DFT results

DFT-r2SCAN predicts that Y6GaSe5 (C2/m) has an imaginary part of the interband dielectric function at 0.5 eV of 20, an imaginary part of the interband dielectric function at 0.75 eV of 5.3, an imaginary part of the interband dielectric function at 1 eV of 3.3, an imaginary part of the interband dielectric function at 1.25 eV of 3.9, an imaginary part of the interband dielectric function at 1.5 eV of 7.6 and an imaginary part of the interband dielectric function at 2 eV of 6.3.
DFT-r2SCAN gives Ti3Rh5B2 (P4/mbm) a bulk modulus K of 239 GPa.
DFT-HSE06 predicts that Ta4AlC3 (P6_3/mmc) has a G_iso of 163 GPa, a Young's modulus of a randomly oriented polycrystal of 404 GPa, a Poisson's ratio (polycrystalline average) of 0.238, an elastic tensor component C11 of 502 GPa, an elastic tensor component C12 of 146 GPa and an elastic tensor component C13 of 142 GPa. Experimentally, it has a shear modulus of 132 GPa, a Young's modulus of 324 GPa and a Poisson's ratio of 0.23 (β).
DFT-PBEsol predicts that the (001) surface of wolframite InTaO4 (P2/c) (7.8 Å film) has an avg. NN distance rNN of 1.934 Å, a film thickness t from the outermost nuclear positions of 6.858 Å and a shortest interatomic distance of 1.829 Å.
BEEF-vdW gives substitutional silver on the copper site (Ag_Cu) in Cu2SnTe3 (Cm) (1 in 10) (remark: doubtful: it includes the strain energy of another functional's geometry) a substitution energy E_sub of 0.1 eV.
DFT-r2SCAN gives VBSbO (P4/nmm) an atomic volume of 16 Å³/atom.
DFT-PBEsol gives Ga3InNAs3 (Amm2) a transverse acoustic velocity vT in polycrystalline form of 1.975 km/s and a Debye temperature derived from elastic moduli of 240.7 K.
r2SCAN+U gives Ag2NiO3 (P-3m1) a VLT (10 nm film) of 83 %, a hyperbolic bandwidth of 0.00 eV and an average interband ε₂ between 800 and 2500 nm of 19.